The Ga–Al complex (Ga_Si–Al_Si) in α-quartz silica was studied in HSE06, where its net spin moment (charge 0) equals 0 μB, its net spin moment (charge -1) equals 1 μB and its net spin moment (charge -2) equals 0 μB.

Ni2Si3 (nickel silicide) (P6_3/mmc) was studied in r²SCAN, where its field gradient Vzz (Ni) equals -1.89 ×10²¹ V/m², its field gradient's asymmetry (Ni) equals 0.00, its quadrupole coupling size (Ni) equals 7.42 MHz and its highest NQR line (Ni) equals 3.71 MHz.

A Si vacancy in SrAg2SiS4 (I222) was studied in HSE06, where its transition level above valence band (0/-2) equals 0.42 eV, its transition level below conduction band (0/-2) equals 1.29 eV, its transition level above valence band (-2/-4) equals 1.11 eV and its transition level below conduction band (-2/-4) equals 0.59 eV.

Within r²SCAN, Ti3InO (Imma) is found to have an electrons per atom (filled shells, O 2p) of 4.9 and a band centre from the Fermi level (filled shells, O 2p) of -7.80 eV.

Within r²SCAN, BiAlTaO6 (P312) is found to have a permittivity at 633 nm (ε1) of 5.2 and a permittivity at 633 nm (ε2) of 4.1.

Within PBEsol, Cd3S2Se (Immm) is found to have an elastic Debye temperature of 285.7 K.

Within r²SCAN, SmPdIn (P-62m) is found to have a resistivity rise at 300 K of 0.34 % per K, a resistivity at 77 K of 14 μΩ cm, a resistivity of 8nm wire along best of three axes at 300 K of 48 μΩ cm, a current weighted mean free path at 300 K of 3.7 nm, a Drude lifetime at 300 K of 5.7 fs and an electronic thermal conductivity by Wiedemann Franz at 300 K of 11 W/(m K).

MgCrP2O7 (P-1) was studied in r2SCAN+U, where its effective density of valence states at 300 K equals 1.3e+21 per cm³, its distance to the next valence band of its spin equals 0.00 eV and its distance to the valence top of the other spin equals 2.33 eV.

Within r²SCAN, Na2ZrSe3 (sodium zirconium selenide) (C2/m) is found to have a vibrational free energy (50 K) of 25 meV/atom, a vibrational free energy (100 K) of 21 meV/atom, a vibrational free energy (200 K) of -1 meV/atom, a vibrational free energy (298 K) of -35 meV/atom, a vibrational free energy (600 K) of -181 meV/atom and a vibrational free energy (1000 K) of -434 meV/atom.

Within r2SCAN+U, Na2Fe(SO4)F3 (P2_1/m) is found to have a mean field temperature of 148 K and a Curie Weiss temperature of -152 K.

Within HSE06, ZnGaAsS (R3m) is found to have a lattice constant a of 3.941 Å, a lattice constant c of 19.25 Å, a density of 4.658 g/cm³, a mean distance to the nearest neighbour of 2.383 Å, a shortest distance from As to its first shell of neighbours of 2.417 Å and a longest distance from As to its first shell of neighbours of 2.449 Å.

RaZn(CO3)F2 (P6_3/m) was studied in r²SCAN, where its energy of formation equals -2.55 eV per atom.

Within optB86b-vdW, InGeS3 (C2/m) (remark: doubtful: it includes the strain energy of another functional's geometry) is found to have an energy of formation of -0.48 eV per atom.

Within r2SCAN+U, K3NpO2F5 (I41/amd) is found to have an other spins edge below the valence band top of 0.69 eV and an other spins edge above the conduction band bottom of 0.29 eV.

Within r2SCAN+rVV10, Fm-3m Ir(100) on P-4m2 AlInAs2(001) [zincblende (100)] is found to have a shortest distance across of 2.42 Å and an interface dipole of 1.83 eV.

GaAlBAs3 (C222_1) was studied in PET-MAD-S 1.6 (machine-learned potential), where its elastic Debye temperature equals 435.6 K.

Within revPBE+D3, L12 FePd3 (Pm-3m) is found to have an energy of formation of -0.08 eV per atom. In experiments on FePd3 (Pm-3m), the formation enthalpy is -63.99 kJ/mol, or -0.1658 eV/atom (high-temperature direct synthesis calorimetry).

Within r²SCAN, CdBeSe2 (I-42d) is found to have a nearest neighbours (Be–Se) of 2.25 Å and a nearest neighbours (Cd–Se) of 2.65 Å.

Within r²SCAN, CuIn7Ga8Al16O48 (C2) is found to have an energy of formation of -2.48 eV per atom.

LaSbTe (Pnma) was studied in r2SCAN+rVV10, where its elastic constant (C44) equals 64.7 GPa, its elastic constant (C55) equals 29.6 GPa and its elastic constant (C66) equals 28.9 GPa.

Within r²SCAN, TiCoAl5 intermetallic (P4/mmm) is found to have a bulk modulus of 124 GPa.

Within r2SCAN+SOC, electrons in YGaO3 (yttrium gallium oxide) (C2/c) is found to have a highest power factor over relaxation time (300 K) of 2.7 ×10¹⁰ W/(m K² s), a highest power factor over relaxation time (600 K) of 7.4 ×10¹⁰ W/(m K² s) and a highest power factor over relaxation time (900 K) of 13 ×10¹⁰ W/(m K² s).

Within r2SCAN+rVV10 with HSE06 band edges, the orthorhombic CaCl2(010)/cubic Ge(100) heterointerface is found to have a valence offset (film less substrate) of -3.88 eV and a conduction offset (film less substrate) of 2.50 eV.

Within r2SCAN+U, Ba3CrSb2O9 (P-3m1) is found to have a nearest neighbours (Sb–O) of 2.00 Å, a nearest neighbours (Cr–O) of 2.06 Å and a nearest neighbours (Ba–O) of 2.88 Å.